Simulation summary

## orthorhombic In2PdYb (Cmcm, #63), dilute solid solution of copper
r2SCAN meta-GGA results
remark: it replaces Pd; with a chemical potential of -1.17 eV for the replaced atom
ΔH_sol (elemental solute reference): 0.06 eV

## tetragonal Zn2NiRh (I4/mmm, #139)
HSE06 hybrid DFT results
volume: 12.7 Å³ per atom

## rhombohedral ZrIn3Y3Se8 (R-3m, #166)
r2SCAN+rVV10 results
avg. Bader vol. (Y): 15.2 Å3
avg. Bader vol. (In): 28.6 Å3
avg. Bader vol. (Zr): 13.8 Å3
avg. Bader vol. (Se): 34.8 Å3

## tetragonal copper gallium diselenide (110) covered by rhombohedral NaTmS2(10-14), coincidence cell 2
r2SCAN+rVV10 with HSE06 band edges results
remark: 4f levels left out
VBM of the film relative to the substrate: -1.76 eV
CBM of the film relative to the substrate: 0.0433 eV

## trigonal zirconium disulfide (0001) covered by rhombohedral aluminum fluoride (0001)
r2SCAN+rVV10 with HSE06 band edges results
VBM of the film relative to the substrate: -7.54 eV
CBM of the film relative to the substrate: 1.54 eV

## Al3AsSb2 (I-4m2), -1.2% biaxial strain in the (001) plane
r2SCAN meta-GGA results
calculated minimum direct energy gap: 1.300 eV

## tetragonal ruthenium dioxide (100) on orthorhombic gadolinium orthogallate (001)
r2SCAN+rVV10 results
remark: this method failed a lab check: work of separation
interfacial work of separation: 2.86 J/m2

## Ca6PtZn5 (Cmmm)
r2SCAN meta-GGA results
reflectance at 450 nm: 45 %
reflectance at 550 nm: 42 %
reflectance at 633 nm: 65 %
reflectance at 650 nm: 69 %

## powellite (MoCaO4)
GW (G0W0 from r2SCAN) results
calculated smallest direct gap: 5.71 eV
Z(VBM): 0.76
quasiparticle renormalization factor Z at the CBM: 0.79
calculated fundamental gap including spin–orbit effects: 5.70 eV
calculated smallest direct gap including spin–orbit coupling (SOC): 5.70 eV
observed: band gap = 4.76 eV (single crystal, optical absorption edge), band gap = 3.87 eV (powder, optical band gap)

## cubic Ga4Mn3AcO12 (Im-3, #204)
r2SCAN with spin–orbit coupling results
orbital moment per Mn atom (M ∥ a): -0.011 Bohr magnetons

## LaCm2N3 (C2/m)
r2SCAN meta-GGA results
N(EF): 0.070 per eV per atom

## orthorhombic Pd2Co (Pnma, #62)
r2SCAN with spin–orbit coupling results
orbital moment per Co atom (M ∥ a): 0.086 Bohr magnetons
orbital moment per Co atom (M ∥ c): 0.089 Bohr magnetons